First-principles data

Cu2InGaS4 [I-4]
functional: PET-OMAD-S (machine-learned potential)
coefficient of linear expansion at 300 K averaged over the three principal axes: 7.341 ×10⁻⁶ K⁻¹
average Grüneisen parameter at 300 K: 0.881
constant-pressure heat capacity at 300 K: 182.72 J/(mol K)
entropy (298.15 K): 257.12 J/(mol K)

Nb6PdPt [Pm-3]
functional: PET-OMAD-S (machine-learned potential)
coefficient of linear expansion at 300 K averaged over the three principal axes: 7.410 ×10⁻⁶ K⁻¹
average Grüneisen parameter at 300 K: 1.767
constant-pressure heat capacity at 300 K: 194.40 J/(mol K)
entropy (298.15 K): 296.24 J/(mol K)

gallium(III) nitride (GaN) [Cmc21]
functional: PBEsol
coefficient of linear expansion at 300 K averaged over the three principal axes: 3.739 ×10⁻⁶ K⁻¹
average Grüneisen parameter at 300 K: 0.814
constant-pressure heat capacity at 300 K: 35.64 J/(mol K)
entropy (298.15 K): 33.00 J/(mol K)
observed: GaN (P63mc): heat capacity 35.4 J/(mol K) (single crystal, 298 K, DSC), standard entropy 36.4 J/(mol K) (at 298 K, by low-temperature heat-capacity calorimetry); GaN (hexagonal, P63mc): linear thermal expansion coefficient 5.59 10⁻⁶/K

In2Si2O7 [C2/m]
functional: r2SCAN
coefficient of linear expansion at 300 K averaged over the three principal axes: 2.263 ×10⁻⁶ K⁻¹
average Grüneisen parameter at 300 K: 0.490
constant-pressure heat capacity at 300 K: 186.0 J/(mol K)
entropy (298.15 K): 181.8 J/(mol K)

BaMg4Ge3 [P4/mmm]
functional: PBEsol
coefficient of linear expansion at 300 K averaged over the three principal axes: 15.61 ×10⁻⁶ K⁻¹
average Grüneisen parameter at 300 K: 1.394
constant-pressure heat capacity at 300 K: 192.16 J/(mol K)
entropy (298.15 K): 269.12 J/(mol K)

Ga2AsSb [Pmm2]
functional: r2SCAN
coefficient of linear expansion at 300 K averaged over the three principal axes: 6.333 ×10⁻⁶ K⁻¹
average Grüneisen parameter at 300 K: 0.767
constant-pressure heat capacity at 300 K: 94.44 J/(mol K)
entropy (298.15 K): 141.72 J/(mol K)

zinc-blende MgSe [F-43m]
functional: PET-OMAD-S (machine-learned potential)
coefficient of linear expansion at 300 K averaged over the three principal axes: 5.915 ×10⁻⁶ K⁻¹
average Grüneisen parameter at 300 K: 0.537
constant-pressure heat capacity at 300 K: 46.32 J/(mol K)
entropy (298.15 K): 69.34 J/(mol K)
observed: MgSe (rock salt, Fm-3m): heat capacity 47.98 J/(mol K) (298 K), standard entropy 62.76 J/(mol K) (298 K)

Bi2Pt [Fm-3m]
functional: r2SCAN
coefficient of linear expansion at 300 K averaged over the three principal axes: 12.68 ×10⁻⁶ K⁻¹
average Grüneisen parameter at 300 K: 2.289
constant-pressure heat capacity at 300 K: 76.53 J/(mol K)
entropy (298.15 K): 150.21 J/(mol K)
observed: Bi2Pt (α): linear thermal expansion coefficient 11 10⁻⁶/K (293 K)

Y2AgAu [Fm-3m]
functional: PBEsol
coefficient of linear expansion at 300 K averaged over the three principal axes: 13.53 ×10⁻⁶ K⁻¹
average Grüneisen parameter at 300 K: 1.913
constant-pressure heat capacity at 300 K: 102.04 J/(mol K)
entropy (298.15 K): 195.88 J/(mol K)

gallium(III) phosphide (GaP) [P42/mnm]
functional: r2SCAN
coefficient of linear expansion at 300 K averaged over the three principal axes: 4.658 ×10⁻⁶ K⁻¹
average Grüneisen parameter at 300 K: 0.655
constant-pressure heat capacity at 300 K: 43.76 J/(mol K)
entropy (298.15 K): 52.38 J/(mol K)
observed: GaP (F-43m): Grüneisen parameter 0.76 (high-temperature value, thermal expansion), heat capacity 44.2 J/(mol K) (300 K), standard entropy 52.33 J/(mol K) (298 K); GaP (cubic, F-43m): linear thermal expansion coefficient 5.3 10⁻⁶/K

ScAlNb2O8 [P2]
functional: r2SCAN
coefficient of linear expansion at 300 K averaged over the three principal axes: 4.746 ×10⁻⁶ K⁻¹
average Grüneisen parameter at 300 K: 1.038
constant-pressure heat capacity at 300 K: 217.9 J/(mol K)
entropy (298.15 K): 185.4 J/(mol K)

Mg4Ag3PtSb4 [P-43m]
functional: r2SCAN
coefficient of linear expansion at 300 K averaged over the three principal axes: 15.00 ×10⁻⁶ K⁻¹
average Grüneisen parameter at 300 K: 1.836
constant-pressure heat capacity at 300 K: 295.4 J/(mol K)
entropy (298.15 K): 456.7 J/(mol K)